First-principles data

tetragonal La5GeSe4 (I4/m) was studied in r²SCAN+rVV10, where its energy above hull equals 1 meV/atom, its cohesive energy equals 5.68 eV/atom, its states at Fermi level equals 0.46 per eV per atom, its unenhanced Sommerfeld coefficient equals 10.8 mJ/(mol K²) and its density equals 6.27 g/cm³. A15 Ti3Ir (Pm-3n) (+1.2% biaxial strain in the (001) plane) was studied in PBEsol+DMFT, where its electronic heat capacity coefficient γ equals 15.564 mJ/(mol K²). When Ti3Ir (Pm-3n) is measured, the Sommerfeld coefficient is 22.48 mJ/(mol K²) (from the heat capacity, on a polycrystal). Within PBEsol+DMFT, Co3PdNi4 (C2/m) (at 2.5 GPa) is found to have an electronic heat capacity coefficient γ of 172.80 mJ/(mol K²). Within DFT-r2SCAN, monoclinic MnPd2Te3 (C2/m) is found to have an energy above hull of 130 meV/atom, a cohesive energy of 3.36 eV/atom, a states at Fermi level of 0.58 per eV per atom, an unenhanced Sommerfeld coefficient of 8.22 mJ/(mol K²), a density of 7.41 g/cm³ and a formation energy with spin-orbit coupling of -0.315 eV/atom. Within DFT-r2SCAN, trigonal MgPdF6 (P-31c) is found to have an isochoric heat capacity (50 K) of 22.4 J/(mol K), an isochoric heat capacity (100 K) of 68.0 J/(mol K), an isochoric heat capacity (200 K) of 128.8 J/(mol K), an isochoric heat capacity (298 K) of 159.2 J/(mol K), an isochoric heat capacity (600 K) of 187.2 J/(mol K) and an isochoric heat capacity (1000 K) of 195.2 J/(mol K). triclinic Mn4GaAl (P-1) was studied in DFT-r2SCAN, where its vibrational entropy (50 K) equals 12.0 J/(mol K), its vibrational entropy (100 K) equals 52.8 J/(mol K), its vibrational entropy (200 K) equals 129.0 J/(mol K), its vibrational entropy (298 K) equals 183.0 J/(mol K), its vibrational entropy (600 K) equals 283.2 J/(mol K) and its vibrational entropy (1000 K) equals 358.8 J/(mol K). Within DFT-r2SCAN, orthorhombic Sc4Hf2Zr (Immm) is found to have an energy above hull of 54 meV/atom, a cohesive energy of 4.89 eV/atom, a states at Fermi level of 0.82 per eV per atom, an unenhanced Sommerfeld coefficient of 13.51 mJ/(mol K²), a density of 6.29 g/cm³ and a formation energy with spin-orbit coupling of 0.045 eV/atom. monoclinic Ag2Nb4O11 (Cc) was studied in DFT-r2SCAN, where its vibrational entropy (50 K) equals 48 J/(mol K), its vibrational entropy (100 K) equals 124 J/(mol K), its vibrational entropy (200 K) equals 272 J/(mol K), its vibrational entropy (298 K) equals 393 J/(mol K), its vibrational entropy (600 K) equals 649 J/(mol K) and its vibrational entropy (1000 K) equals 857 J/(mol K).